| compound | space group | case | functional | remark | result | lab value |
|---|---|---|---|---|---|---|
| monoclinic SbTeI (antimony telluroiodide) | C2/m, #12 | - | HSE | - | formation energy -0.3 eV/atom | formation enthalpy = -55.9 kJ/mol (at 298 K, by electromotive force measurements) |
| bixbyite In2O3 | Ia-3 | B on O's site, in the growth that favours it most | r²SCAN with HSE06 band edges | further charges may be stable | formation energy with Fermi level at valence band top (charge +3) -4.70 eV | - |
| cubic AuZn (110)/tetragonal BaSrTi2O6 (100) [perovskite (110)] interface | - | - | r²SCAN+rVV10 | - | shortest distance across 1.92 Å; interface dipole 0.94 eV | - |
| hexagonal HfFeAl | P-62m, #189 | - | r²SCAN | - | Curie temperature 527 K; mean field temperature 695 K; Curie Weiss temperature -453 K; magnon bandwidth 386 meV | - |
| Sr2Rh4CuSb3 | P-4m2 | neutral Sr vacancy, 30-atom cell | HSE | - | density of states within about 0.4 eV of the Fermi level 0.487 states/eV per atom | - |
| orthorhombic La2Cu2Ag | Cmmm, #65 | - | r²SCAN | - | width of hyperbolic range 0.00 eV; mean interband ε2 from 800 to 2500 nm 48 | - |
| α-nitrogen | Pa-3, #205 | under uniaxial strain of -3.6% in the [110] direction, other dimensions fixed | rev-vdW-DF2 | - | energy relative to the unstrained cell 1.377 meV/atom; uniaxial stress, positive in tension -0.122 GPa | - |
| orthorhombic TaNb2Au6Ga3 | Cmmm, #65 | - | HSE | - | formation energy -0.1 eV/atom | - |